Computed values

compound & symmetry & case & method & remark & result & lab value \\
\hline
monoclinic Ga$_2$SSe$_2$ & No. 12 & in the Sc$_2$SSe$_2$ lattice & PBEsol & - & mean electron effective mass 0.39 electron masses & - \\
Mg2Ag3 & C2/m & - & r²SCAN & - & states at the Fermi level 0.26 per eV per atom & - \\
hexagonal potassium octafluorotantalate & No. 186 & - & HSE06 & - & computed band gap 5.89 eV & - \\
tetragonal CoW$_2$(101) slab & No. 140 & 9.2 Å thick & r²SCAN & - & work function 4.72 eV & - \\
orthorhombic Cr$_5$Pb & No. 65 & - & r²SCAN & doubtful: it relaxed to a cell whose proportions differ from the given one's by over 8% & bulk modulus 76 GPa & - \\
V2Ni & Fmmm & +1% biaxial strain in the (010) plane & LDA & - & density of states within about 0.2 eV of the Fermi level 1.014 states/eV per atom; mean Fermi velocity 3.319 10⁵ m/s; energy relative to the unstrained cell 2.480 meV/atom; mean in-plane stress, positive in tension 3.142 GPa & - \\
monoclinic Cr$_3$P$_4$Rh & No. 6 & - & r²SCAN & - & plasma frequency 1.83 eV; rms Fermi velocity 1.86 ×10⁵ m/s; resistivity times mean free path 30.1 ×10⁻¹⁶ Ω m²; lowest plasma frequency 1.57 eV; highest plasma frequency 2.07 eV; resistivity times mean free path along best axis 25.9 ×10⁻¹⁶ Ω m² & - \\
hexagonal Rh$_5$Y & No. 191 & - & r²SCAN & - & volume 16.6 Å³ per atom & volume 16.38 Å³/atom (diffraction) \\
CaAl2Si2-type BaCd2As2 & P-3m1 & - & r2SCAN+rVV10 and r2SCAN & - & hole Frohlich coupling 0.482; hole polaron binding 11 meV; hole polaron mass 0.32 m_e; mean longitudinal polar phonon 23 meV & - \\
carbon tetrafluoride phase II & - & - & LDA & - & mean electron effective mass 1.52 electron masses & - \\
Ba4RhI4 & C2/m & - & r2SCAN+rVV10 & - & states at the Fermi level per eV per atom of its element (Ba 5d) 0.52; states at the Fermi level per eV per atom of its element (Rh 4d) 0.052; states at the Fermi level per eV per atom of its element (I 5p) 0.030 & - \\
I4/mmm Pt2Si(100) on P21/c ZrO2(111) & - & - & r2SCAN+rVV10 & - & shortest distance across 1.70 Å; interface dipole 1.11 eV & - \\
trigonal Hf$_2$Te$_6$Ti & No. 164 & - & r2SCAN+D3(BJ) & - & volume 29.4 Å³ per atom & - \\
Co3InB & Pm-3m & - & r²SCAN & - & unscreened plasma energy of free electrons 2.44 eV; lowest plasmon 15.80 eV; plasmonic quality −ε1/ε2 at 633 nm 0.13; sunlight absorbed by an opaque piece 45 %; daylight through a 10 nm film 31 %; mean interband ε2 from 800 to 2500 nm 36 & - \\
Pm-3m LiTl(110) on Pnma LaScO3(001) & - & - & r2SCAN+rVV10 & this method failed a lab check: work of separation & work of separation 1.23 J/m² & - \\
triclinic C$_{18}$H$_{14}$N$_2$O$_3$ & No. 2 & - & r2SCAN+rVV10 & - & mean Bader basin volume (C) 9.5 Å³; mean Bader basin volume (H) 6.1 Å³; mean Bader basin volume (O) 16.5 Å³; mean Bader basin volume (N) 13.8 Å³ & - \\